At the r²SCAN+U level, trigonal Mg2MnF6 in #162 (at 600 K) shows an a-axis lattice thermal conductivity of 4.3 W/m-K, a lattice contribution to the b-axis thermal conductivity of 4.3 W/m-K and a lattice part of the thermal conductivity along c of 3.3 W/m-K.

According to PBEsol, monoclinic ScBiSe3 in #11 has a ΔEf of -1.0 eV/atom.

At the PBEsol level, monoclinic CsRbH4N2 in #6 (+1.5% biaxial strain in the (001) plane) shows a calculated energy gap of 2.0 eV.

At the HSE06 + SOC level, TaNiB2 in Pnma shows an undoped conductivity σ along lattice vector a divided by scattering time τ at 300 K of 360 ×10¹⁸ per Ω m s, an undoped conductivity σ along lattice vector a divided by scattering time τ at 600 K of 370 ×10¹⁸ per Ω m s, an undoped conductivity σ along lattice vector a divided by scattering time τ at 900 K of 370 ×10¹⁸ per Ω m s, an undoped electrical conductivity over relaxation time along the b axis at 300 K of 210 ×10¹⁸ per Ω m s, an undoped electrical conductivity over relaxation time along the b axis at 600 K of 210 ×10¹⁸ per Ω m s and an undoped electrical conductivity over relaxation time along the b axis at 900 K of 220 ×10¹⁸ per Ω m s.

According to r²SCAN+rVV10, Ra2P2S6 in C2/m (no spin) has a calculated energy gap of 2.3 eV.

According to SevenNet-0 (machine-learned potential), V4AlMo3 in Fmmm has a volume of 15 Å^3/atom.

At the r²SCAN + SOC level, positive charge carriers (holes) in monoclinic MgNb2O6 in #12 shows a thermopower at 300 K for a doping level of 1e+18 cm⁻³ of 754 μV K⁻¹, a thermopower at 300 K for a doping level of 1e+19 cm⁻³ of 556 μV K⁻¹, a thermopower at 300 K for a doping level of 1e+20 cm⁻³ of 359 μV K⁻¹ and a thermopower at 300 K for a doping level of 1e+21 cm⁻³ of 174 μV K⁻¹.

At the r2SCAN level, tetragonal Ag4Sb in #87 shows an electric field gradient (EFG) Vzz at silver nuclei of 1.11 ×10²¹ V/m², a quadrupole asymmetry parameter for silver of 0.42, an electric field gradient (EFG) Vzz at antimony nuclei of -3.59 ×10²¹ V/m², a quadrupole asymmetry parameter for antimony of 0.00, a modulus of the antimony nuclear quadrupole coupling e²Qq/h of 47.1 MHz and a highest nuclear quadrupole resonance frequency of antimony of 14.1 MHz.

According to CHGNet 0.3.0 (machine-learned potential), hexagonal UCuSn in #194 (+1% biaxial strain in the (0001) plane) has a volume of 20 Å^3/atom.

According to r2SCAN, CaScPt2Zn in I-4m2 has an electric field gradient (EFG) Vzz at calcium nuclei of 2.95 ×10²¹ V/m², a quadrupole asymmetry parameter for calcium of 0.00, a modulus of the calcium nuclear quadrupole coupling e²Qq/h of 2.91 MHz, a highest nuclear quadrupole resonance frequency of calcium of 0.623 MHz, an electric field gradient (EFG) Vzz at scandium nuclei of 1.23 ×10²¹ V/m² and a quadrupole asymmetry parameter for scandium of 0.00.

According to HSE06, orthorhombic MgLi2SiSe4 in #31 has a frequency of the lowest Γ-point optical mode (negative values denote imaginary frequencies) of 52.39 cm^-1.

At the r2SCAN level, Ca4Bi2O in Pnma shows a ΔEf of -1.7 eV/atom.

According to r2SCAN, tetragonal YAu2 in #139 has a plasma energy ħω_p of 4.9 eV, an RMS Fermi speed of 0.75 ×10⁶ m/s, a ħω_ln of 9.6 meV, an Allen–Dynes root-mean-square phonon frequency ω2 of 12 meV, a λ⟨ω²⟩ of 34 meV² and a median phonon energy weighted by α²F(ω)/ω of 8.5 meV.

At the r²SCAN+rVV10 shifted to the HSE06 gap level, monoclinic KRaTaS4 in #11 shows a refractive index at 589 nm approximately along c* of 2.19, a refractive index nb at 589 nm of 2.24 and a real part of the refractive index at 589 nm with the electric field 4° off the a axis of 2.26.

According to rev-vdW-DF2, orthorhombic Ta3WTe2S6 in #44 has a volume of 21 Å^3/atom.

At the B3LYP, of the electrons alone, at long wavelengths level, tetragonal Cu2InBS4 in #82 shows a Δn of 0.015 and an optical index n of 2.574.

According to r2SCAN, Nb2Si2O8(SO4) in Cc (remark: signs depend on the cell's orientation) has an electrooptic constant r53 of 0.49 pm/V, an electrooptic constant r62 of 0.45 pm/V, an electrooptic constant r21 of 0.19 pm/V and an electrooptic constant r51 of 0.02 pm/V.

According to HSE06, monoclinic Cs2PdHg2Cl8 in #12 (on the lattice of Rb2PdHg2Cl8) (remark: doubtful) has a mh* (harmonic average over directions) of 3.610 m0.

At the r2SCAN level, rhombohedral CuScOS in #166 (at 300 K) shows an upper cut-off frequency enclosing 50% of the integrated spectral thermal conductivity κ(ω) for 100 nm grains of 96 cm^-1 and an upper cut-off frequency enclosing 90% of the integrated spectral thermal conductivity κ(ω) for 100 nm grains of 292 cm^-1.

According to PBEsol, tetragonal SrAuTeF in #129 (remark: doubtful: the cell is unstable against strain in DFT) has a second-order elastic constant C11 of 99.34 GPa, a second-order elastic constant C12 of 40.23 GPa, a second-order elastic constant C13 of 49.58 GPa, a second-order elastic constant C33 of 58.06 GPa and a second-order elastic constant C44 of -0.39 GPa.

At the r2SCAN level, hexagonal Sc3NiGa3Si2 in #189 shows a DOS near EF (about ±0.2 eV) of 0.432 states/eV per atom.

Experimentally, SrClF (P4/nmm) has a C33 of 76.8 GPa (ultrasonic and Brillouin scattering), a C44 of 28.7 GPa (ultrasonic and Brillouin scattering) and a C66 of 31.5 GPa (ultrasonic and Brillouin scattering). At the AM05 level, PbFCl-type SrClF shows a second-order elastic constant C33 of 66.9 GPa, a second-order elastic constant C44 of 25.5 GPa and a second-order elastic constant C66 of 27.3 GPa.

According to r2SCAN, the delafossite AgRhO2 (10-11) surface in #166 (terminated by a half-occupied layer of Ag, with O beneath) has an isotropic part of the surface stress tensor (positive for tension) of 0.7 N/m.

At the PBE0 level, Mg on Zr's site next to Y on Zr's site in monoclinic ZrO2 in P21/c (remark: the host may rearrange around Mg_Zr–Y_Zr(+2); the host may rearrange around Mg_Zr–Y_Zr(+1)) shows a (2+/+) defect level above the top of the valence band of 0.60 eV.